C₅H₅AgO₄ (P2₁) | r2SCAN+rVV10 shifted to the HSE06 gap | photon energy at which the direct absorption coefficient reaches 1 μm⁻¹ 4.99 eV | calculated onset energy in excess of the band gap Eg 0.18 eV | photon energy at which the direct absorption coefficient reaches 10 μm⁻¹ 5.84 eV | α at 589 nm (direct transitions only) 0.00 per μm | ideal solar cell efficiency for a 0.5 μm thick absorber with direct absorption only 0.0 %
HgTe (F-43m) | HSE06+D3 | V/N 33.5 Å3/atom; vs lab value: volume 33.50 Å³/atom (diffraction)
TlRbK₂Cl₄ (P2/m) | HSE | ρ 3.135 g/cm^3 | ⟨dNN⟩ 3.205 Å | cell parameter a 7.903 Å | b 4.566 Å | lattice constant c 7.934 Å | ∠(a, c) of the conventional cell 109.4 deg
PuHBr₂ (P6₃/mmc) | r2SCAN+rVV10 | E(VB) − E(VB−1) in the spin channel of the valence-band maximum 0.00 eV
Ba₂IrPtGe (P4/nmm) | r²SCAN | reflectance at a wavelength of 450 nm 34 % | reflectance at a wavelength of 550 nm 35 % | reflectance at a wavelength of 633 nm 34 % | reflectance at a wavelength of 650 nm 34 %
Tl5UTe5 (P-1) | r2SCAN+rVV10 | 6s orbital population per Tl atom (occupied states) 1.9 | band center ε_6s − E_VBM of occupied Tl states -4.98 eV | 6p orbital population per Tl atom (occupied states) 1.1 | 6d orbital population per U atom (occupied states) 2.6 | 5f orbital population per U atom (occupied states) 2.9 | band center ε_5f − E_VBM of occupied U states -0.92 eV
C₄H₁₁NO₂S (Pmn2₁) | r2SCAN+rVV10 | convex hull distance ΔE_hull 117 meV atom⁻¹ | atomisation energy per atom 4.07 eV atom⁻¹ | ρ 1.44 g/cm^3
LiBaLaTeO₆ (R3) | r²SCAN | V/N 13.1 Å3/atom
Ti₂Ir₂Sn (P4/mbm) | r²SCAN | ratio of absorption cross-section to particle volume for a small sphere suspended in water at wavelengths of 400 to 700 nm 8.6 μm²/μm³ | ratio of absorption cross-section to particle volume for a small sphere suspended in water at wavelengths of 700 to 1350 nm 3.2 μm²/μm³
PdCrF₆ (P1̄), absolute temperature 600 K | r2SCAN+U | lattice thermal conductivity along the a axis 4.5 W/m-K | κL along b 3.8 W/m-K | lattice thermal conductivity along the c axis 5.6 W/m-K
Ba2(O2)F2 (P21/c) | r²SCAN | 5p orbital population per Ba atom (occupied states) 5.9 | band center ε_5p − E_VBM of occupied Ba states -11.50 eV | 2p orbital population per O atom (occupied states) 4.7 | band center ε_2p − E_VBM of occupied O states -2.84 eV | 2p orbital population per F atom (occupied states) 5.8 | band center ε_2p − E_VBM of occupied F states -4.09 eV
AgCuCl₆ (R3̄), P = 4.5 GPa | GGA-PBEsol | calculated Eg 0.00 eV